Simulation summary

NiRhF6 (R-3, #148), (0001) facet, terminated by half a layer of Ni, with 3 F beneath by r²SCAN -> surface relaxation Δz of the outer Ni atoms (relative to the slab center, outward positive) -2.10 Å
CsLiPuSe3 (Cmcm, #63) by r²SCAN+rVV10 -> ΔE to next VB (same spin) 0.00 eV
Sn3SbSe6 (P21/m, #11) by r²SCAN+rVV10 -> shortest Sn–Se distance 2.70 Å, shortest Sb–Se distance 2.75 Å
BaPt4Al4 (I4/m, #87), (101) facet, thickness t = 8.2 Å by GGA-PBEsol -> γ_surf 1.48 J/m^2
TiIrZnAl (F-43m, #216) by r²SCAN + spin-orbit coupling (remark: The undoped crystal's own electrons and holes change the coefficient by 10 μV/K or more up to 10¹⁹ per cm³ at 600 K and up to 10²⁰ at 900 K, and the second set's often at heavier doping and lower temperature too. Those values hang on the gap, and on giving electrons and holes the same relaxation time. HSE06 gives these bands a gap of 0.71 eV) -> undoped electrical conductivity over relaxation time at room temperature 0.0027 ×10¹⁸ per Ω m s, undoped electrical conductivity over relaxation time at 600 K 0.36 ×10¹⁸ per Ω m s, undoped electrical conductivity over relaxation time at 900 K 2.5 ×10¹⁸ per Ω m s
BaMgNiH4 (P213, #198) by r²SCAN -> V/N 12.8 Å3/atom
ordered Cd0.5Zn0.5Se (I-42d, #122) by r²SCAN+rVV10 -> energy separation between the two highest valence bands 0.00 eV
NbMoRhPt (Pmmm) by r²SCAN -> product of resistivity and electron mean free path along the least favourable axis 9.25 ×10⁻¹⁶ Ω m²
ScPo (P63/mmc, #194) by GGA-PBEsol -> V/N 26.9 Å3/atom; vs lab value: volume 26.50 Å³/atom (diffraction)
FrNaF2 (P4/nmm, #129) by r²SCAN -> mean net atomic charge of Fr from Bader analysis 0.91 e, mean net atomic charge of Na from Bader analysis 0.89 e, mean net atomic charge of F from Bader analysis -0.90 e
TiVB3 (Cmcm, #63) by r²SCAN, harmonic -> maximum phonon energy ħω_max (r²SCAN) 905 cm^-1, lowest wavenumber of the cell-doubling phonons calculated with r2SCAN (negative if imaginary) 112 cm^-1, band-edge frequency ratio f_upper/f_lower of the first phononic bandgap calculated with r2SCAN (1 if no gap exists) 1.21, harmonic ρc_v(298 K) from r2SCAN 2.898 MJ/(m³·K)
Ba5SnTe6 (C2/m), Sn on Te's site, site 4i at 0.26 0 0.74, in the growth that favours it most by r²SCAN+rVV10 with HSE06 band edges (remark: further charges may be stable) -> defect formation energy ΔHD,q (q = +2, EF = EV) 0.71 eV, defect formation energy ΔHD,q (q = +1, EF = EV) 1.92 eV, defect formation energy ΔHD,q (q = 0, EF = EV) 2.96 eV, defect formation energy ΔHD,q (q = -1, EF = EV) 4.34 eV, defect formation energy ΔHD,q (q = -2, EF = EV) 5.99 eV
Rh2Pt8Zn (C2/m, #12) by r²SCAN -> principal EFG component Vzz at the Rh site -0.50 ×10²¹ V/m², principal EFG component Vzz at the Zn site 0.48 ×10²¹ V/m², quadrupole asymmetry parameter for zinc 0.58, magnitude of e²qQ/h at the Zn site 1.42 MHz, highest nuclear quadrupole resonance frequency of zinc 0.403 MHz
KBOF2 (P21/c), Ba on K's site, site 4e at 0.35 0.72 0.85 by r²SCAN with HSE06 band edges (remark: further charges may be stable) -> number of unpaired electrons (q = +1) 0.00, number of unpaired electrons (q = 0) 1
SrCaPd2Ga2 (P-3m1) by r²SCAN -> product of resistivity and electron mean free path along the least favourable axis 26.1 ×10⁻¹⁶ Ω m²
ScIrGe (Pnma, #62) by HSE06 + spin-orbit coupling -> intrinsic thermopower at room temperature with a scattering rate proportional to the density of states 41 μV K⁻¹, intrinsic thermopower at 600 K with a scattering rate proportional to the density of states 39 μV K⁻¹, intrinsic thermopower at 900 K with a scattering rate proportional to the density of states 37 μV K⁻¹